Computed values

r2SCAN run on trigonal Co5H (cobalt hydride) (space group P-3m1) finished: formation energy = 0.0 eV/atom
r2SCAN run on hexagonal EuAlSi (europium aluminum silicide) (space group P-6m2) finished: magnetization M = 0.0 μB/atom
PBEsol+DMFT at 600 K, paramagnetic run on monoclinic Li2TcO3 (lithium technetium oxide) (space group C2/m), double counting: following, kelvin: 600 finished: DMFT spectral gap in the paramagnetic state = 0.0 eV, DMFT mass enhancement 1/Z = 2.9, DMFT Sommerfeld coefficient Cel/T per formula unit = 18.5 mJ/(mol K²), maximum single-axis long-lived local moment of the paramagnetic phase from DMFT = 1.0 Bohr magnetons, maximum root-mean-square z component of the instantaneous local moment in DMFT = 1.92 Bohr magnetons
HSE06 run on cubic LuAlF6 (lutetium aluminum fluoride) (space group Fm-3m) finished: calculated Eg^dir = 9.52 eV
r2SCAN, harmonic run on cubic TaCoGe (tantalum cobalt germanide) (space group F-43m), element: Ge finished: lowest Γ-point optical phonon frequency (r2SCAN, negative if imaginary) = 211 1/cm, r2SCAN wavenumber of the highest optical mode at Γ excluding the non-analytical term = 284 1/cm, lowest r2SCAN vibrational frequency among modes that double the unit cell (negative for an imaginary mode) = 120 1/cm, phonon ω_min (r2SCAN, negative if imaginary, else 0) = 0 1/cm, highest r2SCAN phonon frequency = 346 1/cm, mode-averaged phonon frequency ω_avg from the r2SCAN meta-GGA = 209 1/cm
PBEsol run on perovskite potassium magnesium trifluoride, at 6 GPa finished: volume per atom = 12 Å3/atom [experimental value: KMgF3 (Pm-3m) at ambient pressure: volume = 12.70 Å³/atom (diffraction)]
HSE06 run on calcite-type scandium borate (space group R-3c) finished: calculated Eg^dir = 6.30 eV
r2SCAN+U run on orthorhombic LuMoI2Cl4 (space group Pmma) finished: volume per atom = 35 Å3/atom
PBEsol run on rhombohedral InScAl2N4 (indium scandium aluminum nitride) (space group R-3m) finished: lowest Γ-point phonon frequency excluding acoustic modes (imaginary reported as negative) = 116.4 1/cm, mean clamped-ion dielectric constant = 7.652, zero-frequency electronic refractive index (directional average) = 2.766, optical anisotropy Δn (ne − no) = 0.026
r2SCAN+rVV10 run on orthorhombic tungsten diphosphide finished: formation energy = -0.4 eV/atom
PBEsol run on GaAlPSb (space group Pmm2) finished: calculated band-gap energy = 0.2 eV
HSE06 run on rhombohedral K3TbF6 (potassium terbium fluoride) (space group R3) (remark: 4f levels left out) finished: calculated Eg^dir = 8.53 eV
r2SCAN run on monoclinic Mn3CrS4 (manganese chromium sulfide) (space group C2/c) finished: largest atom-resolved magnetic moment = 4.21 Bohr magnetons, saturation magnetization = 0.00 T, Fermi-level spin polarization magnitude = 0.0 %, energy gain of the FM state over the most stable alternative spin configuration = -177 meV per magnetic atom
PBEsol+DMFT at 600 K run on rhombohedral NaCr4O2N3 (space group R-3m), double counting: following, kelvin: 600 finished: magnetic-ion share of the DMFT DOS at the gap edge where that share is smaller (0 if gapless or if a wide band sets the gap) = 50 %
an optimally tuned hybrid (PBE-based) run on rhombohedral CdZnGe2O6 (space group R3) finished: tuned short-range exact-exchange mixing parameter = 24.8 %, spread Ω of the Wannier function used in the optimal tuning = 0.92 Å²
r2SCAN+rVV10 run on tetragonal Zr2SiAsTe2 (space group P-4m2) finished: volume per atom = 23 Å3/atom
PBEsol run on rock-salt cadmium(II) oxide, at 2 GPa finished: bulk modulus B0 = 156 GPa [experimental value: CdO (monteponite, Fm-3m) at ambient pressure: bulk modulus = 148 GPa (298 K, isothermal, K' fixed at 4)]
LDA run on trigonal MgZnSe2 (magnesium zinc selenide) (space group P3m1) finished: hole eff. mass (directional harmonic avg.) = 0.328 m0
vdW-DF3-opt2 run on orthorhombic InSnSeBr (space group Pmn21) finished: density = 5.60 g/cm^3, ΔE vs. competing phases = 7 meV/atom
r2SCAN run on hexagonal intermetallic CaGa2 (space group P63/mmc) finished: bulk modulus B0 = 55 GPa
HSE06@PBE run on HfSSe (space group P3m1), sheet, 2 layers finished: calculated direct gap Eg,dir = 2.546 eV
r2SCAN, averaged at 300 K run on monoclinic Sb4(AsO4)3(PO4) (space group P21/m) finished: direction-averaged hole mass = 1.25 m0
r2SCAN run on tetragonal CrThN3 (chromium thorium nitride) (space group P4mm) finished: density = 8.73 g/cm^3, ΔE vs. competing phases = 223 meV/atom, cohesive energy of the solid = 5.82 eV/atom
r2SCAN+U+rVV10 run on monoclinic CuNiBr4 (copper nickel bromide) (space group Pc) finished: ΔE vs. competing phases = 23 meV/atom
PBEsol run on Pd2PtCu (space group Cmmm) finished: centroid of the occupied copper d states = -1.87 eV
AM05 run on tetragonal platinum monosulfide (PtS) (space group P42/mmc), -3% biaxial strain in the (001) plane, other dimensions held finished: ΔE vs. the undeformed cell = 29.64 meV/atom, average in-plane stress (tensile positive) = -9.181 GPa
r2SCAN run on LiZr2N3 (space group R-3m) finished: density = 5.57 g/cm^3, ΔE vs. competing phases = 44 meV/atom
r2SCAN+rVV10 run on orthorhombic CsMnAuTe2 (cesium manganese gold telluride) (space group Cmme) finished: effective mass of electrons = 0.70 m0
r2SCAN+rVV10 run on orthorhombic potassium tetrahydridozincate (K2ZnH4) (space group Fddd) finished: volume per atom = 17 Å3/atom
WC run on ReO3-type aluminium fluoride, +2% biaxial strain in the (001) plane finished: volume per atom = 12 Å3/atom [experimental value: unstrained AlF3 (R-3c): volume = 10.90 Å³/atom (diffraction)]
r2SCAN run on rhombohedral Ca2HfZrS6 (calcium hafnium zirconium sulfide) (space group R3), neutral Zr_i center, 30-atom cell finished: calculated widest band gap in the vicinity of the Fermi level = 1.101 eV, calculated energy separation between the highest filled and lowest empty states = 0.212 eV
r2SCAN+U+rVV10 run on gamma-cobalt(II) orthosilicate finished: magnetization M = 0.9 μB/atom